Task: estimate the r2SCAN+rVV10 result for Bi2F9 (space group R-3, No. 148).
Answer: magnetic moment 0.00 μ_B/atom

Task: estimate the PBE+D3(BJ) result for a two-dimensional structure of InTe (space group P6_3/mmc, No. 194) (1 layer thick).
Answer: energy of cleavage 0.30 J m⁻²

Q: What does HSE06@PBE give for orthorhombic HgO?
A: The calculated smallest valence-to-conduction band gap at the same k-point is 2.683 eV.

Task: estimate the DFT-PBEsol result for CaBe2As2 (space group P-3m1, No. 164).
Answer: density 3.990 g/cm^3, average nearest-neighbour interatomic distance 2.435 Å, cell length a 3.852 Å, unit-cell edge length c 6.735 Å and mean bond length between the Be site and its 4 nearest neighbours 2.318 Å
In experiments on it, a = 3.876 Å (Guinier powder X-ray diffraction).

Task: estimate the DFT-r2SCAN result for Ba2AlUO6 (space group Fm-3m, No. 225).
Answer: density 7.57 g/cm^3, formation energy ΔEcp relative to the most competing phases -18 meV atom⁻¹ and E_coh per atom 6.43 eV/atom

Task: estimate the r2SCAN+rVV10 result for Rb2SbBrCl4 (space group P1, No. 1).
Answer: volume per atom 31.6 Å3/atom

Q: What does PBEsol give for Al2O3: α-Al2O3 with 1 C, 1 N and 1 O added, and 2 Al removed, in charge state −1, structure 50b215?
A: The energy relative to the initial configuration is -2.40 eV.

Task: estimate the DFT-HSE06 result for K3AlZrBr10 (space group P1, No. 1).
Answer: calculated smallest direct gap 3.46 eV

Task: estimate the DFT-r2SCAN result for FeSeI (space group I2_12_12_1, No. 24).
Answer: maximum altermagnetic splitting ΔE_max 0.82 eV, average altermagnetic (AM) splitting of opposite-spin bands 0.130 eV and energy gain of the most stable altermagnetic configuration over the lowest non-altermagnetic one 33.0 meV per magnetic atom

Task: estimate the DFT-r2SCAN result for MgZnGa (space group Pnma, No. 62).
Answer: formation energy ΔEcp relative to the most competing phases 25 meV atom⁻¹ and electronic density of states at the Fermi level N(EF) 0.25 per eV per atom

Task: estimate the DFT-r2SCAN result for tetragonal Zn2TiO4.
Answer: density 5.34 g/cm^3, formation energy ΔEcp relative to the most competing phases 12 meV atom⁻¹ and E_coh per atom 5.07 eV/atom
As measured, Zn2TiO4 (spinel, Fd-3m) has a density of 5.12 g/cm³.

Q: What does r2SCAN, of the electrons alone, at long wavelengths give for tetragonal BiOCl (space group P4/nmm)?
A: The birefringence is 0.294 and the refractive index is 2.354.
As measured, it has a size of the birefringence of 0.03 (bismoclite, at 589 nm) and a refractive index of 2.15 (tetragonal, E0_1 type, at 589 nm).